orthorhombic CaAl$_4$As$_4$S (Pmn2$_1$)
functional: r²SCAN
E$_f$: -0.98 eV per atom

monoclinic Ba$_2$Ni$_2$Sn intermetallic (C2/c)
functional: HSE
remark: doubtful: it includes the strain energy of another functional's geometry
E$_f$: -0.19 eV per atom

trigonal ZrMo$_3$Se$_2$Te$_6$ (P3m1)
functional: HSE
remark: doubtful: it includes the strain energy of another functional's geometry
E$_f$: -0.55 eV per atom

rhombohedral Re$_3$VS$_4$Te$_4$ (R3m)
functional: r²SCAN
E$_f$: -0.54 eV per atom

orthorhombic hafnium zirconium aluminum nitride (HfZr$_2$AlN) (Cmcm)
functional: PET-OMAD-S (machine-learned potential)
E$_f$: -1.07 eV per atom

L21 Co$_2$FeAl
functional: TM
E$_f$: -0.39 eV per atom
observed: Co2FeAl (alloy, Pm-3m): formation enthalpy = -90 kJ/mol, or -0.2332 eV/atom (298 K, high-temperature direct synthesis calorimetry)

hexagonal LiZr$_2$PS$_2$ (P6$_3$/mmc)
functional: r²SCAN
E$_f$: -1.67 eV per atom

orthorhombic ordered Zr$_{0.5}$Ti$_{2.5}$S$_4$ (Cmmm)
functional: MACE-MPA-0 (machine-learned potential)
E$_f$: -1.37 eV per atom

monoclinic potassium americium chloride (K$_2$AmCl$_6$) (P2$_1$/c)
functional: r2SCAN+rVV10
E$_f$: -2.13 eV per atom

monoclinic barium platinum copper bromide (Ba$_6$Pt$_2$CuBr$_3$) (C2/m)
functional: r2SCAN+rVV10
E$_f$: -1.26 eV per atom

monoclinic K$_2$ZrI$_2$Br$_4$ (C2/m)
functional: r2SCAN+rVV10
E$_f$: -1.66 eV per atom

tetragonal strontium selenide (SrSe$_2$) (I4/mcm)
functional: r2SCAN+rVV10
E$_f$: -1.58 eV per atom

orthorhombic Ti$_2$Co$_3$Ir$_3$ intermetallic (Pmmm)
functional: r²SCAN
E$_f$: -0.49 eV per atom

Mg2SnSe4 (Cmmm)
functional: r2SCAN+rVV10
E$_f$: -1.03 eV per atom

monoclinic Y$_2$NICl$_2$ (C2/m)
functional: r2SCAN+rVV10
E$_f$: -2.23 eV per atom

tetragonal NbV$_2$Pd$_3$ intermetallic (P4/mmm)
functional: OFR2
remark: doubtful: it includes the strain energy of another functional's geometry
E$_f$: -0.23 eV per atom